Values from experiment

formula	conventional cell volume (lab-measured) [Å³]
Na3As (DO18, P63/mmc, 8 atoms per cell)	203
Sr3P4O13 (P-1, 40 atoms per cell, diffraction)	540
CoV2O4 (cubic spinel, Fd-3m, 56 atoms per cell, 298 K)	595
Cs2WCl6 (Fm-3m, Z = 4, 293 K, diffraction)	1080
AgFeO2 (CsCl2I type, R-3m, hexagonal axes, Z = 3)	147
LuH2SeNO7 (Pbcn, Z = 8, 293 K, diffraction)	1300
Yb2Ti2O7 (cubic pyrochlore, Fd-3m, 88 atoms per cell, 15 K, neutron powder diffraction)	1000
HgCl (I4/mmm, 8 atoms per cell, diffraction)	217
Pt2Ce (Cu2Mg type (C15), Fd-3m, Z = 8)	458
SrLa2Al2O7 (alloy, I4/mmm, 24 atoms per cell, X-ray Rietveld refinement)	287
Cs2AgBiBr6 (Fm-3m, 40 atoms per cell, 293 K, powder X-ray diffraction)	1440
YNi3 (R-3m, hexagonal axes, 36 atoms per cell, diffraction)	525